| compound | space group | case | theory | remark | result | expt. |
|---|---|---|---|---|---|---|
| monoclinic InMoO4F | C2/m | - | r2SCAN | - | electronic part of the relative permittivity (εel) 2.91; ε_ion 3.08; n 1.71; Δn 0.078; sub-bandgap reflectance 0.068; electronic polarisability 11.1 Å³ per formula unit | - |
| rhombohedral Ga3Cm(BO3)4 | R32 | - | r2SCAN | - | ΔEf -2.6 eV atom⁻¹ | - |
| monoclinic Pd3Ag4 | C2/m | - | r2SCAN | - | ΔEf 0.0 eV atom⁻¹ | - |
| Ca3Mg7Au4 | C2/m | - | r2SCAN | - | CIELAB lightness 90; a* coordinate in CIELAB color space -1; CIELAB b* 4; chroma C* 5 | - |
| a-SiO2–Al3Ru interface | - | - | r2SCAN with HSE06 band edges | a learned potential made the glass; doubtful | hole Schottky barrier 5.352 eV | - |
| Ba3LaRu2O9 | P63/mmc | (0001) surface, ending in half a plane of La over 3 O | r2SCAN | - | local magnetic moment of the topmost Ru atoms 1.19 μB | - |
| rhombohedral Sc5Ti3N8 | R-3m | - | r2SCAN+DMFT at 600 K with no U on the anions, paramagnetic, from the conductivity under 0.5 eV | - | plasma energy from the DMFT conductivity integrated up to 0.5 eV 5.11 eV | - |
| SiTe | Cmc21 | - | r2SCAN+rVV10 and r2SCAN | signs depend on the cell's orientation | piezoelectric matrix element d15 (strain-charge form) -21.8 pC/N; piezoelectric matrix element d24 (strain-charge form) 13.2 pC/N; piezoelectric matrix element d31 (strain-charge form) 2.0 pC/N; piezoelectric matrix element d32 (strain-charge form) -7.6 pC/N; piezoelectric matrix element d33 (strain-charge form) -3.5 pC/N | - |
| monoclinic C10H2N4O8Pb3 | C2/c | - | r2SCAN + spin-orbit coupling | - | bandgap (r2SCAN, SOC included) 3.32 eV | - |
| Sr3InGa | C2/m | - | r2SCAN | - | average QTAIM charge of Sr 1.19 e; average QTAIM charge of In -1.94 e; average QTAIM charge of Ga -1.63 e | - |
| Ti2FeNiIr2In2 | P-4m2 | - | r2SCAN | - | Ti 3d orbital occupancy per atom 2.8; occupied Ti 3d band center relative to the Fermi level -2.30 eV; Fe 3d orbital occupancy per atom 6.8; occupied Fe 3d band center relative to the Fermi level -2.09 eV; Ni 3d orbital occupancy per atom 8.9; occupied Ni 3d band center relative to the Fermi level -1.86 eV | - |
| LaCuTe2 | P2/m | - | r2SCAN+rVV10 | - | avg. Bader vol. (La) 23.0 Å³; avg. Bader vol. (Cu) 16.5 Å³; avg. Bader vol. (Te) 40.6 Å³ | - |
| SrSnO3(001) deposited on CuInS2(110) | - | - | r2SCAN+rVV10 | - | separation work 1.29 J/m²; shortest film–substrate distance 2.17 Å; interface dipole -0.488 eV | - |
| CdI2-type GeI2 | - | - | SCAN | - | ΔEf -0.3 eV atom⁻¹ | formation enthalpy = -77.83 kJ/mol (powder, 298 K, solution calorimetry) |
| orthorhombic La12GaSi5 | Immm | - | r2SCAN | - | Drude plasma frequency 1.52 eV; √⟨v_F²⟩ 1.85 ×10⁵ m/s; figure of merit ρ0λ 43.3 ×10⁻¹⁶ Ω m²; lowest plasma frequency ωp 1.37 eV; highest plasma frequency ωp in any direction 1.64 eV; resistivity scaling figure of merit ρλ for the best axis 37.7 ×10⁻¹⁶ Ω m² | - |
| tetragonal Al2BiAs | I-42d | - | r2SCAN+rVV10 | - | Al 3p orbital occupancy per atom 1.8; Bi 6s orbital occupancy per atom 1.5; normalized first moment of the occupied Bi 6s projected density of states about the VBM -10.79 eV; Bi 6p orbital occupancy per atom 3.6; normalized first moment of the occupied Bi 6p projected density of states about the VBM -2.24 eV; As 4s orbital occupancy per atom 1.4 | - |
| orthorhombic Hf2ZrN4 | Cmcm | - | HSE06 + spin-orbit coupling | - | undoped Seebeck coefficient at 600 K -183 μV K⁻¹; undoped Seebeck coefficient at 900 K -123 μV K⁻¹ | - |
| Ti2AlN MAX phase | - | - | rev-vdW-DF2 | - | ΔEf -1.3 eV atom⁻¹ | - |
| Sr2InTaO6 | P21/c | La on Sr's site | r2SCAN with HSE06 band edges | - | (+1/0) defect level above the top of the valence band 4.98 eV; (+1/0) defect level below the bottom of the conduction band 0.86 eV | - |
| monoclinic SrMnCl4 | P2/m | on the lattice of CaMnCl4 | PBEsol+DMFT | - | largest paramagnetic-state d-shell local moment at long times 4.869 μB; max. d-shell μ_inst 4.882 μB | - |
| monoclinic Cu2NiSiO5 | C2/m | at 300 K | r2SCAN+U | - | κL along a 5.2 W/m-K; b-direction phonon thermal conductivity kph 4.4 W/m-K; lattice part of the thermal conductivity along c 7.7 W/m-K | - |
| Ag(001) on HfO2(111) (baddeleyite structure) | - | - | r2SCAN+rVV10 | this method failed a lab check: a work of adhesion's change between two substrates | ideal work of separation (W_sep) 0.72 J/m²; metal–substrate work of adhesion Wa (not exceeding 2σ_metal) 0.72 J/m²; angle of contact 116 deg | - |
| tetragonal LuAu4 | I4/mmm | on the lattice of LaAu4 | PET-OMAD-S (machine-learned potential) | without LO-TO splitting | maximum zone-center phonon frequency (no LO-TO splitting) 165 cm^-1 | - |
| hexagonal La2O3 | P-3m1 | +1% uniaxial strain along [11-20] | BLYP | - | theoretical minimum vertical band gap 4.082 eV | La2O3 (C-form, Ia-3): optical gap = 5.6 eV (film, onset of strong absorption, UV absorption edge) |